Experimental results

Task: give the experimental result for C9H8O2S (P-1, 40 atoms per cell, 293 K, diffraction).
Answer: volume of the conventional unit cell 407.1 Å³

Q: What volume of the conventional unit cell has been measured for Fe2SiO4 (ahrensite, Fd-3m, Z = 8)?
A: 557.7 Å³.

Q: What volume of the conventional unit cell has been measured for BaSnO3 (cubic perovskite, Pm-3m, Z = 1)?
A: 69.68 Å³.

Task: give the experimental result for CdH2C4N2O2 (C2/c, 88 atoms per cell, 100 K, diffraction).
Answer: volume of the conventional unit cell 920.2 Å³

Q: What volume of the conventional unit cell has been measured for Mg2Pb (anti-fluorite, Fm-3m, Z = 4, 298 K)?
A: 315.8 Å³.

Q: What volume of the conventional unit cell has been measured for CsPrMo2O8 (Pccm, 24 atoms per cell, diffraction)?
A: 405.9 Å³.

Task: give the experimental result for C2H4N2Br (P21/c, 72 atoms per cell, 173 K, diffraction).
Answer: volume of the conventional unit cell 855.1 Å³

Task: give the experimental result for NaC (I41/acd, Z = 16, diffraction).
Answer: volume of the conventional unit cell 576.3 Å³

Task: give the experimental result for MnTe2O5 (Pbcn, Z = 4, diffraction).
Answer: volume of the conventional unit cell 492.8 Å³

Task: give the experimental result for Ni3S2 (R32, hexagonal axes, 15 atoms per cell, X-ray powder diffraction).
Answer: volume of the conventional unit cell 203.2 Å³

Task: give the experimental result for DyCuGe (P63mc, 6 atoms per cell, polycrystal, 300 K, powder XRD).
Answer: volume of the conventional unit cell 111.3 Å³

Q: What volume of the conventional unit cell has been measured for ZnH6Cl2O3 (P-1, 48 atoms per cell, 208 K, diffraction)?
A: 587.9 Å³.